Laboratory data

| compound | conventional cell volume, measured |
|---|---|
| BiCoO3 (tetragonal, P4mm, Z = 1) | 65.31 Å³, or 13.06 Å³ per atom |
| CaAuGa (Pnma, 12 atoms per cell, X-ray diffraction) | 255.8 Å³, or 21.31 Å³ per atom |
| BaPS3 (P21/c, Z = 4, diffraction) | 508.8 Å³, or 25.44 Å³ per atom |
| Cs2CrCl4 (tetragonal, I4/mmm, Z = 2) | 447.6 Å³, or 31.97 Å³ per atom |
| BH4C6ClO2 (C2/c, 56 atoms per cell, 120 K, diffraction) | 648.6 Å³, or 11.58 Å³ per atom |
| VPt3 (Pm-3m, Z = 1, diffraction) | 57.96 Å³, or 14.49 Å³ per atom |
| Mn2Sn (filled NiAs (B8) type, P63/mmc, Z = 2, Mn-saturated at 475 C, X-ray diffraction) | 91.65 Å³, or 15.28 Å³ per atom |
| SnTe (Fm-3m, Z = 4, diffraction) | 252.4 Å³, or 31.55 Å³ per atom |
| Ce2O3 (P-3m1, Z = 1) | 79.66 Å³, or 15.93 Å³ per atom |
| Nd3Co13B2 (P6/mmm, Z = 1, 503 K) | 247.2 Å³, or 13.73 Å³ per atom |
| LiIO3 (E2_3, P63, Z = 2) | 134.5 Å³, or 13.45 Å³ per atom |
| K5CuAs2 (P63/mmc, 16 atoms per cell, diffraction) | 470 Å³, or 29.38 Å³ per atom |
| C (diamond, Fd-3m, 8 atoms per cell) | 45.1 Å³, or 5.64 Å³ per atom |
| Ca13Si10H12O34F10 (R-3, hexagonal axes, Z = 3, diffraction) | 2785 Å³, or 11.75 Å³ per atom |
| BaRh2As2 (tetragonal ThCr2Si2 type, I4/mmm, Z = 2, 293 K, single crystal X-ray diffraction) | 210.6 Å³, or 21.06 Å³ per atom |
| KYTe2O6 (Pnma, 40 atoms per cell, 298 K, diffraction) | 695.6 Å³, or 17.39 Å³ per atom |
| Ag2SO4(NH3)4 (H4_17, P-421c, Z = 2) | 454.1 Å³, or 9.87 Å³ per atom |
| TmAl3B4O12 (R32, hexagonal axes, 60 atoms per cell, 293 K, diffraction) | 537.7 Å³, or 8.96 Å³ per atom |
| LaTl (Pm-3m, 2 atoms per cell, diffraction) | 60.98 Å³, or 30.49 Å³ per atom |
| MnH4N2 (I41/acd, 224 atoms per cell, diffraction) | 2111 Å³, or 9.42 Å³ per atom |
| Cu3SbSe4 (I-42m, 16 atoms per cell, polycrystal, 98.1% dense, X-ray diffraction) | 358.8 Å³, or 22.43 Å³ per atom |
| NaSi2N3 (Cmc21, Z = 4, 293 K, diffraction) | 254.1 Å³, or 10.59 Å³ per atom |
| Hf2Zn (MoSi2 type, I4/mmm, Z = 2) | 118.4 Å³, or 19.73 Å³ per atom |
| Fe2SiO4 (Pnma, 28 atoms per cell, 153 K, diffraction) | 306.3 Å³, or 10.94 Å³ per atom |